Calculated properties

r²SCAN run on B4H16NaYb [C2/c] finished: calculated smallest direct band-gap energy Eg,dir = 0.84 eV, calculated band gap in the presence of spin-orbit coupling = 0.69 eV
r²SCAN run on hieratite (potassium fluorosilicate) finished: calculated smallest direct band-gap energy Eg,dir = 8.59 eV [expt.: optical gap = 9.6 eV (powder, 7.3 K, exciton peak in synchrotron VUV luminescence excitation spectrum)]
HSE run on C12H9Cl5FeN3P3 [P2_1/m] finished: calculated smallest direct band-gap energy Eg,dir = 3.69 eV, calculated band gap in the presence of spin-orbit coupling = 3.67 eV
HSE run on C8H5CoKO5 [C2/c] finished: calculated smallest direct band-gap energy Eg,dir = 3.34 eV
HSE run on As4GeSe7 [P-3m1] finished: calculated smallest direct band-gap energy Eg,dir = 0.74 eV, calculated band gap in the presence of spin-orbit coupling = 0.69 eV
HSE run on GeCl4 [P21/c] finished: calculated smallest direct band-gap energy Eg,dir = 5.67 eV, calculated band gap in the presence of spin-orbit coupling = 5.62 eV
HSE run on AgCl4Cu2K [I222] finished: calculated smallest direct band-gap energy Eg,dir = 4.12 eV, calculated band gap in the presence of spin-orbit coupling = 3.10 eV
HSE run on LaO2PrTe [I4mm] (remark: 4f levels left out) finished: calculated smallest direct band-gap energy Eg,dir = 3.00 eV, calculated band gap in the presence of spin-orbit coupling = 2.39 eV, calculated minimum direct band gap with spin-orbit coupling = 2.74 eV
r2SCAN+U+rVV10 run on CuVMoI6 [P42/m] finished: calculated smallest direct band-gap energy Eg,dir = 1.75 eV
HSE run on KSe4SrV [P2_1/m] finished: calculated smallest direct band-gap energy Eg,dir = 1.85 eV, calculated band gap in the presence of spin-orbit coupling = 1.80 eV
HSE run on InNa2O4Tl [P2/m] finished: calculated smallest direct band-gap energy Eg,dir = 2.44 eV, calculated band gap in the presence of spin-orbit coupling = 2.39 eV, calculated minimum direct band gap with spin-orbit coupling = 2.42 eV
HSE run on In4Sn3O12 [P-1] finished: calculated smallest direct band-gap energy Eg,dir = 2.80 eV, calculated band gap in the presence of spin-orbit coupling = 2.76 eV, calculated minimum direct band gap with spin-orbit coupling = 2.80 eV [expt.: In4Sn3O12 (alloy, R-3): optical gap = 3.8 eV (film, UV absorption edge); In4Sn3O12 (phase not stated): optical gap = 3.5 eV (film, 1e+21 carriers per cm³, 298 K, rough value, sputtered at room temperature, degenerate n-type, optical transmission)]